DFT results

When nissonite (Cu2Mg2(PO4)2(OH)2·5H2O) is calculated with HSE06, the size of the largest magnetic moment inside any copper atomic sphere is 0.76 Bohr magnetons.
We ran HSE06 on Rb3Li2UBr9 (P-3m1, no. 164) and found that its size of the largest magnetic moment inside any uranium atomic sphere is 1.94 Bohr magnetons.
When CsRhF5 (Imma) is calculated with HSE06, the size of the largest magnetic moment inside any rhodium atomic sphere is 0.59 Bohr magnetons.
When MgMn2(PO4)2F2 (P-1, no. 2) is calculated with HSE06, the size of the largest magnetic moment inside any manganese atomic sphere is 3.38 Bohr magnetons.
When C10H6CuN4O4 (P21/c, no. 14) is calculated with HSE06, the size of the largest magnetic moment inside any copper atomic sphere is 0.73 Bohr magnetons.
When Rb2TlNi2F7 (I4/mmm, no. 139) is calculated with HSE06, the size of the largest magnetic moment inside any nickel atomic sphere is 1.75 Bohr magnetons.
When Ba3MnSn2O9 (P-3m1, no. 164) is calculated with HSE06, the size of the largest magnetic moment inside any manganese atomic sphere is 2.70 Bohr magnetons.
When PbMoP2O8 (C2/c, no. 15) is calculated with HSE06, the size of the largest magnetic moment inside any molybdenum atomic sphere is 1.01 Bohr magnetons and the size of the largest magnetic moment inside any oxygen atomic sphere is 0.25 Bohr magnetons.
When Bi2CdIrO8 (Cmmm, no. 65) is calculated with HSE06, the size of the largest magnetic moment inside any iridium atomic sphere is 0.85 Bohr magnetons and the size of the largest magnetic moment inside any oxygen atomic sphere is 0.16 Bohr magnetons.
We ran HSE06 on Ti6VO12 (P-1, no. 2) and found that its size of the largest magnetic moment inside any vanadium atomic sphere is 1.51 Bohr magnetons and its size of the largest magnetic moment inside any titanium atomic sphere is 0.69 Bohr magnetons.
When Mn3(AsO4)2 (P21/c) is calculated with HSE06, the size of the largest magnetic moment inside any manganese atomic sphere is 4.22 Bohr magnetons.
We ran HSE06 on Al2CrCl8 (Pca21, no. 29) and found that its size of the largest magnetic moment inside any chromium atomic sphere is 3.48 Bohr magnetons.
We ran HSE06 on CuZnCoF6 (C2/c, no. 15) and found that its size of the largest magnetic moment inside any cobalt atomic sphere is 2.63 Bohr magnetons and its size of the largest magnetic moment inside any copper atomic sphere is 0.84 Bohr magnetons.
We ran HSE06 on In3VO6 (R-3, no. 148) and found that its size of the largest magnetic moment inside any vanadium atomic sphere is 1.58 Bohr magnetons.
We ran HSE06 on Na3FeO4 (P2/c) and found that its size of the largest magnetic moment inside any iron atomic sphere is 2.69 Bohr magnetons.
We ran HSE06 on In3CrF6 (R-3, no. 148) and found that its size of the largest magnetic moment inside any chromium atomic sphere is 2.46 Bohr magnetons.
We ran HSE06 on NbW2Te2Se4 (P3m1, no. 156) and found that its size of the largest magnetic moment inside any niobium atomic sphere is 0.39 Bohr magnetons and its size of the largest magnetic moment inside any tellurium atomic sphere is 0.12 Bohr magnetons.
When NdCoAsO (P4/nmm) is calculated with HSE06 (remark: 4f moments left out), the size of the largest magnetic moment inside any cobalt atomic sphere is 0.83 Bohr magnetons. Measurements on it find an ordered moment of 0.3 μB (tetragonal ZrCuSiAs-type (1111), for Co, 15 K, neutron powder diffraction).
When Tl2CuCdBr6 (I4/m, no. 87) is calculated with HSE06, the size of the largest magnetic moment inside any copper atomic sphere is 0.56 Bohr magnetons.
We ran HSE06 on Sr2PtInO6 (P21/c) and found that its size of the largest magnetic moment inside any platinum atomic sphere is 0.38 Bohr magnetons.
When Ba2MnTiO6 (Fm-3m, no. 225) is calculated with HSE06, the size of the largest magnetic moment inside any manganese atomic sphere is 2.67 Bohr magnetons.
When BaCoCr2O8 (C2/m, no. 12) is calculated with HSE06, the size of the largest magnetic moment inside any cobalt atomic sphere is 2.61 Bohr magnetons.
When Sr4NiSb3O12 (Im-3m, no. 229) is calculated with HSE06, the size of the largest magnetic moment inside any nickel atomic sphere is 1.71 Bohr magnetons.
When MnH2Cl4 (C2/m) is calculated with HSE06, the size of the largest magnetic moment inside any manganese atomic sphere is 4.48 Bohr magnetons.
We ran HSE06 on Rb2NaCrBr6 (Fm-3m, no. 225) and found that its size of the largest magnetic moment inside any chromium atomic sphere is 2.90 Bohr magnetons.
When CrOBr2 (Immm, no. 71) is calculated with HSE06, the size of the largest magnetic moment inside any chromium atomic sphere is 1.94 Bohr magnetons and the size of the largest magnetic moment inside any oxygen atomic sphere is 0.34 Bohr magnetons.